Formula  Space group  Theory  Heat capacity Cv at 50 K [J/(mol K)]  Heat capacity Cv at 100 K [J/(mol K)]  Heat capacity Cv at 200 K [J/(mol K)]  Heat capacity Cv at 298 K [J/(mol K)]  Heat capacity Cv at 600 K [J/(mol K)]  Heat capacity Cv at 1000 K [J/(mol K)]  measured
hexagonal SrAl2P2  P6_3/mmc  r²SCAN  20.5  56.5  96.0  110.0  120.5  123.5  -
YVO3  P63cm  r²SCAN+U  9.5  35.5  78.0  98.0  117.0  122.0  -
SrCaYBiO6  P-1  r²SCAN  39  99  173  206  237  245  -
rhombohedral HgIn  R-3m  r²SCAN  38.4  46.4  49.0  49.4  49.8  49.8  -
monoclinic Zn(O2)F2  P2/c  r²SCAN+rVV10  37.0  65.5  94.5  105.5  116.0  120.5  -
hexagonal La3MnAlS7  P6_3  r²SCAN  74  169  248  274  293  296  -
Tm4RhIn  F-43m  r²SCAN  82.8  126.6  143.4  147.0  148.8  149.4  -
Na2CrF4  P21/c  r²SCAN+U  29.4  81.9  135.1  154.0  168.7  172.2  -
Bi4Si3O12  I-43d  r²SCAN  80  169  279  344  426  454  heat capacity = 354.7 J/(mol K) (single crystal, 298 K)
tetragonal V8N  P4_2/mnm  r²SCAN  21.6  90.0  164.7  191.7  215.1  221.4  -
triclinic BaMn2(P2O7)2  P-1  r²SCAN+U  52  136  260  338  449  494  -
Bi2OSe2  Cmc21  r²SCAN+rVV10  55.0  88.5  110.5  117.5  123.0  124.0  -
C15 CaNi2  Fd-3m  r²SCAN  16.8  46.2  65.7  70.5  73.8  74.4  -
orthorhombic U2ZrS5  Pnma  r²SCAN  51.2  112.8  167.2  184.0  195.2  198.4  -
monoclinic Sr2CaPtO6  P2_1/c  r²SCAN  43  98  170  203  236  244  -
K3ZnH5  I4/mcm  r²SCAN  52.2  90.0  124.2  148.5  189.0  207.9  -